{"formula": "Pb3Br2O2 (Pnma, Z = 4, diffraction)", "source": "experimental", "unit cell volume [Å³]": 705.7}
{"formula": "AuCd (CsCl type, Pm-3m, 2 atoms per cell)", "source": "experimental", "unit cell volume [Å³]": 37.26}